Computed values

ordered Cd0.5Zn0.5O in Cm, -1.5% (001) biaxial strain / GGA-PBE / cell volume per atom 14 Å3/atom
c-BN, -1% (111) biaxial strain / r²SCAN / cell volume per atom 6 Å3/atom; vs expt.: unstrained BN (F-43m): volume 5.91 Å³/atom (diffraction)
ilmenite-type VCuO3 in R-3 / r²SCAN / cell volume per atom 10 Å3/atom
CuTlRb2F6 in Fm-3m / r²SCAN / cell volume per atom 17 Å3/atom